DFT results

Calculations on GaAs with 30% GaP, doped with 10^18.9 cm⁻³ Mg, grown at 900 °C with anion share 0.5 and 10^−1 bar of hydrogen, annealed at 475 °C with VASP (PBEsol with hybrid band edges) yield a log10 hole carrier concentration (cm-3) of 18.80, an acceptor level EA of 0.0260 eV and a supersaturation (μ − μ_sat) of 0.0946 eV.

Calculations on GdPtAs in P63mc, hexagonal with r2SCAN yield a crystal density of 11.45 g cm⁻³, a formation energy with respect to competing phases of 11 meV/atom, a cohesive energy Ec of 5.54 eV per atom and a density of states at the Fermi level of 0.23 per eV per atom.

With HSE06, we obtain for Li2InO2F in Pmmn a computed VBM–CBM gap of 4.31 eV.

Calculations on Ge2TeI2 in R-3m, rhombohedral with r2SCAN+D4 yield a lowest optical phonon frequency at Γ of -44 1/cm and a highest optical phonon frequency for q → 0 including the nonanalytic term of 177 1/cm.

Calculations on CsNaSiF6 in F-43m with HSE06 yield a computed direct gap Eg^dir of 9.06 eV, a crystal density of 3.29 g cm⁻³ and a formation energy with respect to competing phases of 70 meV/atom.

With PBEsol, we obtain for Ti2AlB in P63/mmc a cell volume per atom of 14.7 Å³/atom.

In experiments on Lu2Ge2O7 (P41212), the volume is 12.43 Å³/atom (diffraction). With r2SCAN, we obtain for Lu2Ge2O7 in C2/m, monoclinic a cell volume per atom of 13.6 Å³/atom.

Calculations on SiHTe in R-3, rhombohedral with HSE06 yield a computed direct gap Eg^dir of 2.76 eV.

As measured, Ca2PI (R-3m) has a volume of 29.75 Å³/atom (diffraction). With PBEsol, we obtain for Ca2PI in R-3m, rhombohedral a cell volume per atom of 28.6 Å³/atom.

When CaO (Fm-3m) is measured, the cohesive energy is 257 kcal/mol. When CaO (lime, Fm-3m) is measured, the density is 3.37 g/cm³. Calculations on CaO in P63/mmc, hexagonal with r2SCAN yield a crystal density of 3.38 g cm⁻³, a formation energy with respect to competing phases of 29 meV/atom and a cohesive energy Ec of 5.65 eV per atom.

Calculations on Li2AgAl in F-43m, cubic with r2SCAN+rVV10 yield a crystal density of 4.04 g cm⁻³, a formation energy with respect to competing phases of -11 meV/atom, a cohesive energy Ec of 2.75 eV per atom and a density of states at the Fermi level of 0.31 per eV per atom.

Calculations on K4SbTe7 in P-4m2, tetragonal with r2SCAN+rVV10 yield a crystal density of 4.35 g cm⁻³, a formation energy with respect to competing phases of 124 meV/atom, a cohesive energy Ec of 2.62 eV per atom and a density of states at the Fermi level of 0.35 per eV per atom.

When NaI (Fm-3m) is measured, the C44 is 7.33 GPa (single crystal, 300 K), the Poisson's ratio is 0.27 (cubic, 293 K, polycrystal average from single-crystal data), the longitudinal speed of sound is 2.731 km/s (NaCl structure, polycrystal, derived from elastic constants and density, VRH average), the transverse speed of sound is 1.518 km/s (NaCl structure, polycrystal, derived from elastic constants and density, VRH average) and the Debye temperature is 164 K (cubic, single crystal). With PBEsol, we obtain for NaI in Fm-3m an elastic constant C44 of 6.73 GPa, a ν_VRH of 0.273, an isotropic aggregate VP of 2.781 km s⁻¹, a transverse sound velocity vt of the polycrystalline aggregate of 1.554 km s⁻¹ and a θD^el of 160.7 K.

Calculations on Cs2PtBi2 in Cmcm, orthorhombic with PBE yield a crystal density of 6.71 g cm⁻³, a formation energy with respect to competing phases of -48 meV/atom and a cohesive energy Ec of 2.78 eV per atom.

With r2SCAN, we obtain for TaTiC in P3m1, trigonal a computed VBM–CBM gap of 0.00 eV.

Calculations on Co2ZrSi2 in I4/mmm, tetragonal (at 15 GPa) with PET-OMAD-S (machine-learned potential) yield a K0 of 249 GPa.

Calculations on WS2Cl2 in C2/m, monoclinic with HSE06 yield a computed VBM–CBM gap of 1.88 eV.

With r2SCAN, we obtain for γ2-Mn5Al8 in R3m, rhombohedral a cell volume per atom of 14.3 Å³/atom.

With r2SCAN linear response, mean field, we obtain for Mn3Fe3O8 in R-3m, rhombohedral (transition: Curie) a MFA Curie temperature from linear-response Jij of 1053 K.

With PBE+D3(BJ), we obtain for a freestanding sheet of GaCBr (two layers, turned 180°, Br over Ga) (remark: doubtful) a near-Fermi-level density of states (DOS, window half-width ≈ 0.2 eV) of 0.136 states/eV per atom.

Calculations on CaLaRh2Ge2 in Pmma, orthorhombic with r2SCAN yield a crystal density of 6.97 g cm⁻³, a formation energy with respect to competing phases of 54 meV/atom, a cohesive energy Ec of 4.97 eV per atom and a density of states at the Fermi level of 0.51 per eV per atom.

With r2SCAN+rVV10, we obtain for ordered Sn0.5Ge0.5S in Pmn21, orthorhombic a net spin moment of 0.00 Bohr magnetons per atom.

Calculations on GaBAs2 in R3m, rhombohedral (-1.5% biaxial strain in the (0001) plane) with PBEsol yield a Hill shear modulus of 62.82 GPa, a Young's modulus E in the Hill approximation of 156.2 GPa, an elastic constant C11 of 183.1 GPa, an elastic constant C12 of 54.53 GPa, an elastic constant C13 of 51.47 GPa and an elastic constant C33 of 235.8 GPa.

Experimentally, Cs2AgBiCl6 (Fm-3m) has a band gap of 2.77 eV (cubic double perovskite, powder, optical absorption). Calculations on Cs2AgBiCl6 double perovskite with PBE yield a computed VBM–CBM gap of 1.84 eV.

With r2SCAN+rVV10, we obtain for Cu4GeS4 in P21/c, monoclinic a net spin moment of 0.00 Bohr magnetons per atom.

With PBEsol, we obtain for InBPSb in R3m, rhombohedral an electron effective mass m* of 0.32 m_0.

With PBEsol, we obtain for RuIrGeV in P4mm a near-Fermi-level density of states (DOS, window half-width ≈ 0.2 eV) of 0.840 states/eV per atom, an average band velocity magnitude at EF of 3.817 10⁵ m/s, a Hill shear modulus of 86.41 GPa, a Young's modulus E in the Hill approximation of 233.3 GPa, an elastic constant C11 of 444.8 GPa and an elastic constant C12 of 126.5 GPa.

Calculations on MgPbSnSe3 in P3m1, trigonal with LAK yield a cell volume per atom of 27.2 Å³/atom.

Calculations on MgHg in Pm-3m with r2SCAN, from the optical spectrum yield a free-carrier plasma energy of 9.79 eV.

With r2SCAN, of the electrons alone, we obtain for LuAuTe2 in P-421m, tetragonal a refractive index of 3.574 and an optical birefringence of 0.362.

Calculations on CsRb2Au3Bi2 in R-3m, rhombohedral (temperature: 300, doping: 20) with r2SCAN yield a complexity factor Nv*K* at an electron doping level of 10²⁰ cm⁻³ and T = 300 K of 1.7, a peak σS² along the most favorable axis relative to σS² along the least favorable axis at equal n-type doping (300 K) of 3.1, a Nv*K* for holes (p = 10²⁰ cm⁻³, T = 300 K) of 5.6 and a p-type power factor anisotropy at room temperature (best-axis peak over worst-axis value at the same doping) of 1.4.

With PBE+D3(BJ), we obtain for a freestanding sheet of SnO in Pmn21, orthorhombic (4 layers) an energy of cleavage of 0.42 J/m².